DFT-HSE06 gives SrYbF₅ (C2/c, monoclinic) a computed band gap Eg of 6.58 eV.

r²SCAN+rVV10 predicts that a P4₂/mnm MoO₂ (100)/Pm-3m Ca₃BiN (110) stack has a shortest interatomic distance across the interface of 2.27 Å.

DFT-HSE06 predicts that GaP (P6₃mc, hexagonal) has a computed band gap Eg of 2.25 eV. Measurements on GaP (zinc-blende, F-43m) find a band gap of 2.3 eV (indirect).

DFT-r2SCAN gives SrAl₂O₄ (P2₁, monoclinic) a r2SCAN electronic dielectric constant of 2.75.

DFT-HSE06 predicts that SrIr₃B₂ (P6/mmm, hexagonal) (on the lattice of BaIr3B2) has a N(E) within ~0.2 eV of EF of 0.128 states/eV per atom.

DFT-PBEsol predicts that BaRu₂Sb₂ (Fmmm, orthorhombic) (remark: doubtful: it relaxed to a cell whose proportions differ from the given one's by over 8%) has a computed band gap Eg of 0.00 eV.

DFT-r2SCAN gives Ga₅InN₆ (Pmm2, orthorhombic) a bulk elastic modulus of 184 GPa.

r²SCAN+U+rVV10 predicts that MnSn₂(BO₃)₂ (C2/m, monoclinic) has a phonon contribution to the Helmholtz free energy (T = 50 K) of 84 meV/atom, a phonon contribution to the Helmholtz free energy (T = 100 K) of 82 meV/atom, a phonon contribution to the Helmholtz free energy (T = 200 K) of 71 meV/atom, a phonon contribution to the Helmholtz free energy (T = 298 K) of 54 meV/atom, a phonon contribution to the Helmholtz free energy (T = 600 K) of -33 meV/atom and a phonon contribution to the Helmholtz free energy (T = 1000 K) of -200 meV/atom.

DFT-r2SCAN gives CrN (P63/mmc) a Curie–Weiss temperature of -1080 K.

r²SCAN+rVV10 and r²SCAN predicts that BaTe₂F₁₀ (C2/c, monoclinic) has an electron–LO-phonon coupling constant αe of 5.73, a valence-band Fröhlich constant of 8.96 and an average LO phonon energy of 41 meV.

r²SCAN+U predicts that MgCoBO₄ (Pnma, orthorhombic) has a slope of Eg versus pressure of 16.1 meV/GPa, a computed volume deformation potential of the band gap aV of -3.00 eV, a computed slope of the minimum direct gap vs. ln(V/V0) of -3.13 eV and a B of 186 GPa.

r²SCAN+rVV10 predicts that amorphous Hf-Ta-O (cation ratio Hf:Ta = 50:50) (remark: a learned potential made the glass; this method failed its lab check; its conductivities tend to be low) has a kAF (T = 300 K) of 0.779 W/(m·K) and a coefficient of thermal diffusivity at 300 K of 0.320 mm²/s.

DFT-PBEsol predicts that olivine-type Cd₂GeO₄ has an a of 11.191 Å, a cell parameter along the b axis of 6.560 Å and a cell length c of 5.212 Å. In experiments on Cd2GeO4 (Pnma), a = 11.12, b = 6.57, c = 5.19 Å (diffraction, on the paper's own axes).

DFT-r2SCAN predicts that BiSbTe3 (R3m) has an e-ph coupling parameter for 0.05 doped holes per atom using the r²SCAN functional of 0.332, a r2SCAN ωln for hole doping of 0.05 per atom of 7.3 meV, a r2SCAN-based critical temperature for superconductivity in anisotropic theory under p-type doping of 0.05 holes per atom of 0.0 K and a superconducting critical temperature Tc at a hole concentration of 0.05 per atom in r2SCAN of 0.0 K.

DFT-r2SCAN predicts that Sc3Pd2Cu (P-3m1) has a wavelength of the dip in R(λ) of 440 nm and a reflectivity at the dip of 24 %.

DFT-r2SCAN predicts that YFePt₆ (P4/mmm, tetragonal) has a formation energy from the elements of -0.66 eV per atom.